DFT results

Crystal; Space group; Method; Result; experiment
Sn2Ge2SeTe3; P-1; HSE; "lattice constant a 4.285 Å; lattice constant b 7.442 Å; lattice constant c 7.499 Å; density 6.218 g/cm³; mean distance to the nearest neighbour 2.924 Å; mean distance from Se to its 6 nearest neighbours 2.994 Å"; -
marcasite-type OsAs2; -; OFR2; "lattice constant a 5.413 Å; lattice constant b 6.191 Å; lattice constant c 3.025 Å"; a = 5.406, b = 6.175, c = 2.994 Å (298 K, diffraction, on the paper's own axes)
Mo2BC; Cmcm; DFT-LDA; "lattice constant a 3.062 Å; lattice constant b 17.273 Å; lattice constant c 3.029 Å"; -
hexagonal ErSi2; -; GGA-PBE; "lattice constant a 4.090 Å; lattice constant c 3.875 Å"; a = 3.79, c = 4.085 Å (AlB2 type)